Within r2SCAN+rVV10 with HSE06 band edges, La_Hg in Hg2BeTe3 (space group Cmc2_1) (in the growth that favours it most) (remark: further charges may be stable) is found to have a defect formation energy with E_F halfway between the VBM and CBM of 1.65 eV.
Within r²SCAN, monoclinic strontium acetylide is found to have a V/N of 19.3 Å3/atom. Measurements on it find a volume of 19.25 Å³/atom (diffraction).
In_i in LaInS3 (space group Pnma) (in the growth that favours it most) was studied in r2SCAN with HSE06 band edges (remark: further charges may be stable), where its defect formation energy with E_F halfway between the VBM and CBM equals 2.45 eV.
Within r²SCAN, Ca2CoSn8 (space group P4/mmm) is found to have a magnitude of the Co quadrupole coupling constant of 1.78 MHz and a highest pure quadrupole resonance frequency of cobalt of 0.381 MHz.
K3Tl2US6 (space group P-1) was studied in HSE, where its calculated direct gap E_g^dir equals 0.76 eV.
MgGa8Al2 (space group P-1) was studied in r²SCAN, where its unscreened Drude ħω_p equals 8.52 eV, its smallest principal Drude plasma energy ħω_p equals 7.96 eV, its lowest plasmon energy equals 14.00 eV, its Q_LSP (−ε′/ε″) at 633 nm equals 2.1, its α_s (opaque sample) equals 9 % and its daylight transmittance of a 10 nm film equals 8 %.
Within HSE, C_Al in amorphous O-Zr-Al (18.2 at.% Zr and 18.2 at.% Al, balance O) (remark: this method missed its lab check; a learned potential made the glass; only 3 of 6 sites gave a value) is found to have a standard deviation of the site distribution of vertical levels for the -1 to 0 transition, referenced to the valence band top of 0.13 eV.
Within r²SCAN, TbCr6Ge6 (space group Amm2) is found to have a mean atoms-in-molecules (AIM) basin volume for Tb of 16.3 Å3, a mean atoms-in-molecules (AIM) basin volume for Cr of 12.2 Å3 and a mean atoms-in-molecules (AIM) basin volume for Ge of 19.5 Å3.
LaTiNbO6 (space group P2_12_12_1) was studied in r²SCAN, where its E_f equals -3.39 eV atom⁻¹.
Within r2SCAN+rVV10, PaAsS4 (space group C2) is found to have an energy above the ground-state hull of 81 meV per atom, an E_coh of 4.73 eV atom⁻¹, a D_calc of 4.75 g/cm³ and a formation enthalpy with spin-orbit coupling of -1.037 eV atom⁻¹.
indium mononitride (space group F-43m) was studied in PET-MAD-S 1.6 (machine-learned potential), where its V/N equals 15.6 Å3/atom. In experiments on InN (P63mc), the volume is 15.39 Å³/atom (diffraction).
Na2AgF6 (space group P21/c) was studied in HSE, where its calculated direct gap E_g^dir equals 2.36 eV.
Within r²SCAN, Sr3BiO6 (space group R-3) is found to have a one-dimensional rms displacement of Sr atoms at 298 K of 0.093 angstrom, a one-dimensional rms displacement of Bi atoms at 298 K of 0.080 angstrom and a one-dimensional rms displacement of O atoms at 298 K of 0.104 angstrom.
Hole-type charge carriers in CaAlO(BO3) (space group Ccc2) was studied in HSE06 + SOC (remark: The holes are so heavy that they may hop rather than move in bands, which the calculation assumes), where its thermopower S with 1e+18 carriers/cm³ at 600 K equals 831 μV K⁻¹, its thermopower S with 1e+19 carriers/cm³ at 600 K equals 632 μV K⁻¹, its thermopower S with 1e+20 carriers/cm³ at 600 K equals 434 μV K⁻¹ and its thermopower S with 1e+21 carriers/cm³ at 600 K equals 240 μV K⁻¹.
Within SevenNet-l3i5 (machine-learned potential), Mn6Bi3SeS2 (space group C2/m) is found to have a highest phonon frequency at q = 0 for the cell used in the calculation of 306.4 cm^-1 and a ΔH_mix relative to Mn2BiS (R-3m) and Mn2BiSe (R-3m) of 6.063 meV per atom.
Within r²SCAN, TiNb2Zn (space group P4/mmm) is found to have an average net Bader charge per Ti atom of 1.06 e, an average net Bader charge per Nb atom of -0.05 e and an average net Bader charge per Zn atom of -0.97 e.